Computed values

compound	space group	system	theory	remark	result	observed
w-AlN	-	-	LDA	-	volume 10.2 Å³ per atom	volume 10.43 Å³/atom (diffraction)
Sr2MgOsO6	I4/m	-	r2SCAN	-	sizes of spin moments (with spin-orbit coupling, Os) 0.85 μB; net spin moment (with spin-orbit coupling) 1.91 μB per formula unit	-
TlCr4VS8	Cm	-	r2SCAN	-	elastic constant (C46) 9.8 GPa	-
ScAl2GaN4	Cmmm	-	SevenNet-l3i5 (machine-learned potential)	-	shear modulus (Hill average) 104.2 GPa; Young's modulus (Hill average) 270.8 GPa; Poisson's ratio (Hill average) 0.300; longitudinal speed of sound in a polycrystal 8.658 km/s; transverse speed of sound in a polycrystal 4.631 km/s; elastic Debye temperature 724.6 K	-
MgZnSiO4	Imma	temperature: 300, grain: 20, mass of: Zn, mass: 24.3	Boltzmann equation in PET-MAD, on a structure that the potential relaxed and DFT didn't, with Zn's mass set to 24.3	-	mean lattice thermal conductivity in grains of 20 nm at 300 K by the Boltzmann equation in a learned potential, with one element's mass changed 7.52 W/(m K)	-
La5Cu4Zn	P4/mmm	-	r2SCAN	-	resistivity times mean free path along worst axis 16.8 ×10⁻¹⁶ Ω m²	-
monoclinic AgSbS2	C2/c	Te dopant on a Sb site (Te_Sb)	r²SCAN with HSE06 band edges	-	zero phonon line (electron capture at charge 0) 1.12 eV; relaxation energy (electron capture at charge 0) 0.77 eV; mean phonon energy (electron capture at charge 0) 15 meV; classical barrier to nonradiative capture (electron capture at charge 0) 0.04 eV	-
Ba2Ni(OH)6	P2_1/c	-	r²SCAN+U	-	rms displacement at 298 K (Ba, a) 0.110 Å; rms displacement at 298 K (Ba, b) 0.112 Å; rms displacement at 298 K (Ba, c) 0.106 Å; rms displacement at 298 K (Ni, a) 0.102 Å; rms displacement at 298 K (Ni, b) 0.103 Å; rms displacement at 298 K (Ni, c) 0.097 Å	-
Ag2SiS3(001)/CaO(100) junction	-	-	r²SCAN+rVV10	-	work of separation 0.59 J/m²; shortest distance across 2.26 Å; interface dipole 1.10 eV	-
AgTi4S8	C2/m	-	r2SCAN	-	mean Bader basin volume (Ag) 17.9 Å³; mean Bader basin volume (Ti) 8.8 Å³; mean Bader basin volume (S) 25.8 Å³	-
TbZn(100)/Ba2HfS4(001) junction	-	-	r²SCAN+rVV10	this method failed a lab check: work of separation	work of separation 1.20 J/m²	-
ScIrIn	P-62m	-	r2SCAN	-	field gradient Vzz (Sc) -2.06 ×10²¹ V/m²; field gradient's asymmetry (Sc) 0.80; quadrupole coupling size (Sc) 11.0 MHz; highest NQR line (Sc) 2.19 MHz; field gradient Vzz (In) 10.0 ×10²¹ V/m²; field gradient's asymmetry (In) 0.64	-
Rb2PtBrCl2I	Amm2	-	PET-OMat-S (machine-learned potential)	-	volume 38.2 Å³ per atom	-
Fe8Co	I4/mmm	-	r2SCAN	-	volume 11.7 Å³ per atom	-
In(NO3)3	Cc	F on O's site, site 4a at 0.04 0.33 0.81, in equilibrium with the phases into which the crystal would decompose	r²SCAN with HSE06 band edges	-	formation energy with Fermi level at valence band top (charge +1) -0.12 eV; formation energy with Fermi level at valence band top (charge 0) 1.79 eV; formation energy with Fermi level at valence band top (charge -1) 4.55 eV	-
Sc2PtCu2	I4/mmm	uniaxially strained by -1.6% along [110]	PBEsol	-	volume 15.6 Å³ per atom	-